Computed values

| Compound | Symmetry | System | Theory | Result | lab value |
|---|---|---|---|---|---|
| iridarsenite (IrAs2) | P21/c | - | rVV10 | calculated E_gap 0.71 eV | optical gap = 1.0 eV (arsenopyrite type, powder, 298 K, approximate value, diffuse reflectance) |
| Sr2AgO2I | R-3m | - | DFT-PBEsol | cell length a 4.045 Å; c lattice constant 30.75 Å; ρ 5.054 g/cc; average nearest-neighbour interatomic distance 2.381 Å | - |
| Ta5Si3 on GaAs(001) | - | - | DFT-r2SCAN | energy per unit interface area 1.36 J m⁻² | - |
| Ag2MgTeSe4 | Imma | - | DFT-r2SCAN | elastic modulus c44 21.3 GPa; elastic modulus c55 22.0 GPa; elastic modulus c66 32.3 GPa | - |
| SrHfO3 | C2/m | - | DFT-PBEsol | lowest ω_opt(Γ) (< 0 if imaginary) 91.65 cm^-1; direction-averaged lattice contribution to the thermal conductivity at room temperature 6.547 W/m·K; average lattice thermal conductivity of the isotopically pure crystal at room temperature 6.561 W/m·K | SrHfO3 (Pnma): thermal conductivity = 5.125 W/(m K) (polycrystal, 300 K) |
| CaNi2Al3 | Cmcm | - | DFT-r2SCAN | bulk modulus 91 GPa | - |
| Sn3TeSe8 | R-3m | - | r2SCAN+rVV10 | square root of the per-axis mean-square displacement (MSD) of Sn at 0 K 0.040 Å; square root of the per-axis mean-square displacement (MSD) of Te at 0 K 0.039 Å; square root of the per-axis mean-square displacement (MSD) of Se at 0 K 0.045 Å | - |
| MgV3N | Pm-3m | in the MgTi3N lattice | DFT-PBEsol | magnetic moment 0.37 μ_B/atom | - |
| Cs2NaYbCl6 | Fm-3m | - | r2SCAN+rVV10 | maximum integrated spin magnetization within an atomic sphere 0.89 μ_B | - |
| WRuAl2 | Amm2 | - | DFT-HSE06 | atomic volume 14.4 Å³ per atom | - |
| SrGe2F11 | Ima2 | - | DFT-r2SCAN | avg. Bader vol. (Sr) 17.1 Å3; avg. Bader vol. (Ge) 5.9 Å3; avg. Bader vol. (F) 15.2 Å3 | - |
| orthorhombic Zn2SnO4 (100) [spinel (110)]/cubic GaN (110) | - | - | r2SCAN+rVV10 with HSE06 band edges | valence band offset (Zn2SnO4 relative to GaN) -0.356 eV; conduction band offset (Zn2SnO4 relative to GaN) -0.544 eV | - |
| RhZn6 | Cmmm | - | DFT-r2SCAN | abs. cross section per particle volume (small sphere in water, 400–700 nm) 15 μm²/μm³; abs. cross section per particle volume (small sphere in water, 700–1350 nm) 5.8 μm²/μm³ | - |
| ScNiRhGa | F-43m | - | DFT-r2SCAN | real part of the dielectric function at 633 nm -0.05; Im(ε) at 633 nm 13 | - |
| SrAgCu2F8 | I-4 | - | DFT-r2SCAN | ρ 5.08 g/cc | - |
| Y3CuGeSe7 | P63 | Cu vacancy | r2SCAN with HSE06 band edges | number of unpaired electrons in the +1 charge state 0.00; number of unpaired electrons in the 0 charge state 1; number of unpaired electrons in the -1 charge state 0.00 | - |